Values from experiment

compound, source, unit cell volume [Å³]
"NiAs (Cmc21, 24 atoms per cell, diffraction)", experimental, 342.6
"BaDy2CuO5 (Pnma, 36 atoms per cell, diffraction)", experimental, 497.3
"Eu(Sb3Os)4 (Im-3, Z = 2, single crystal, 296 K, single-crystal X-ray diffraction)", experimental, 811
"Mn5V2Pb3O16 (P-3m1, Z = 1, diffraction)", experimental, 329